YGa4AlAs6 in P3m1 | r²SCAN+D3(BJ) | hole mass (harmonic mean over directions): 0.263 m_e
La$_{4}$O$_{4}$S$_{3}$ in Amm2 | r2SCAN | energy above hull: 1 meV/atom | cohesive energy: 6.42 eV/atom | density: 5.38 g/cm³
Ba$_{3}$Pt$_{2}$Sb$_{3}$ in Cmcm | r²SCAN+rVV10 | reflectance (450 nm): 40 % | reflectance (550 nm): 36 % | reflectance (633 nm): 30 % | reflectance (650 nm): 30 %
Pd$_{6}$GaGe in I$\bar{4}$2m | r2SCAN | elastic constant (C11): 240 GPa | elastic constant (C12): 113 GPa | elastic constant (C13): 140 GPa | elastic constant (C33): 249 GPa | elastic constant (C44): 49.0 GPa | elastic constant (C66): 37.4 GPa
Ba$_{2}$Pt$_{4}$AgIn$_{3}$ in P$\bar{4}$m2 | r2SCAN | states at the Fermi level: 0.47 per eV per atom
X1-Nd$_{2}$SiO$_{5}$ | r2SCAN | electron Frohlich coupling: 3.27 | electron polaron binding: 210 meV | hole Frohlich coupling: 4.84 | hole polaron binding: 320 meV | mean longitudinal polar phonon: 61 meV
CoSnSi in P2$_{1}$/m | MACE-MPA-0 (machine-learned potential) | lowest optical phonon at the zone centre (negative if imaginary): 79.61 cm⁻¹
LuSF in R$\bar{3}$m, temp. 300 K | r2SCAN | frequency below which heat is carried in 100 nm grains (50%): 67 cm-1 | frequency below which heat is carried in 100 nm grains (90%): 135 cm-1
AgGaO2 in Pna21, (010) surface, ending in O over AgGa, from the bulk band edges | r2SCAN | surface electron affinity: 5.88 eV
YFe$_{2}$B$_{2}$ in P$\bar{1}$ | r2SCAN | elastic constant (C24): 9.3 GPa | elastic constant (C25): 6.4 GPa | elastic constant (C26): -19.3 GPa | elastic constant (C34): 19.8 GPa | elastic constant (C35): -8.7 GPa | elastic constant (C36): 13.0 GPa
NdNiIn4 in Cmcm | r2SCAN | states at the Fermi level per eV per atom of its element (Nd 5d): 0.59 | states at the Fermi level per eV per atom of its element (Ni 3d): 0.38 | states at the Fermi level per eV per atom of its element (In 5s): 0.056 | states at the Fermi level per eV per atom of its element (In 5p): 0.22
Sc$_{4}$B$_{3}$Bi in P3m1 | r2SCAN | formation energy: -0.41 eV per atom
AlPO4 in P21, +1.2% biaxial strain in the (001) plane | r2SCAN | volume: 15.6 Å³ per atom [expt.: unstrained AlPO4 (P3121): volume = 12.89 Å³/atom (diffraction)]
AgPdSbO$_{4}$ in Imma | r2SCAN | calculated band gap: 0.43 eV
MgTiFe4 in F-43m | r2SCAN | log moment slope with log volume: 1.19 | hydrostatic bulk modulus: 107 GPa
CdP$_{2}$ in I4$_{1}$22 | HSE06 + SOC | undoped Seebeck coefficient (900 K): -220 μV/K